| compound | space group | system | method | volume [Å³ per atom] | measured |
|---|---|---|---|---|---|
| SnP4S7 | #164 | - | r2SCAN+rVV10 | 18.4 | - |
| Cd7S2Se3Te2 | #160 | - | PET-OMAD-S (machine-learned potential) | 28.8 | - |
| SnHfSi2O8 | Cmm2 | - | DFT-r2SCAN | 9.9 | - |
| wolframite-type InTaO4 | - | - | BLYP | 12.8 | volume 11.98 Å³/atom (diffraction) |
| Cr3Sn | #223 | - | SevenNet-0 (machine-learned potential) | 13.3 | - |
| SnNb2O6 | C2/c | - | rev-vdW-DF2 | 13.1 | volume 12.87 Å³/atom (diffraction) |
| Ta5V | P4/mmm | +3% uniaxial strain along [110] | HISS | 17.5 | - |
| Hg3TeSe2 | #36 | -3% axial strain in the [001] direction | DFT-r2SCAN | 31.2 | - |
| WMoCr2 | #225 | - | DFT-r2SCAN | 13.6 | - |
| HfNi6Sn | #187 | - | DFT-r2SCAN | 12.5 | - |
| SrPt4O8 | #166 | - | DFT-PBEsol | 15.3 | - |
| C10H22N4O8 | #1 | - | r2SCAN+rVV10 | 8.0 | volume 8.71 Å³/atom (293 K, diffraction) |
| V2Br5Cl | P1 | - | r2SCAN+U+rVV10 | 27.8 | - |
| Sr3CoN3 | #176 | - | DFT-r2SCAN | 18.9 | - |
| ErCo2B2 | #139 | - | DFT-r2SCAN | 11.4 | - |
| Cu5As2 | Ibam | - | r2SCAN+rVV10 | 13.2 | volume 13.57 Å³/atom (diffraction) |
| IrGe4 | P3121 | - | DFT-r2SCAN | 17.6 | - |
| K4OsO5 | #5 | - | DFT-r2SCAN | 18.2 | - |
| SnGeSi6 | #111 | (001) in-plane biaxial strain of +2.4% | DFT-PBEsol | 22.5 | - |
| Sc2TiNi3 | Immm | - | DFT-r2SCAN | 15.2 | - |
| LaPd4Pt | #65 | - | r2SCAN+SOC | 18.4 | - |
| WPt2Cu | #123 | - | DFT-PBEsol | 14.2 | - |
| CaAuP | #63 | - | BEEF-vdW | 21.7 | CaAuP (P63/mmc): volume 20.47 Å³/atom (diffraction) |
| Hf3In2Al | P4/mmm | - | MACE-MPA-0 (machine-learned potential) | 20.7 | - |